Ra
First ionisation energy: 509 kJ/mol

Cl
First ionisation energy: 1251 kJ/mol

P
First ionisation energy: 1012 kJ/mol

Cd
First ionisation energy: 868 kJ/mol

Cu
First ionisation energy: 745 kJ/mol

Zn
First ionisation energy: 906 kJ/mol

Tm
First ionisation energy: 597 kJ/mol

Ne
First ionisation energy: 2081 kJ/mol

Ac
First ionisation energy: 519 kJ/mol

Ge
First ionisation energy: 762 kJ/mol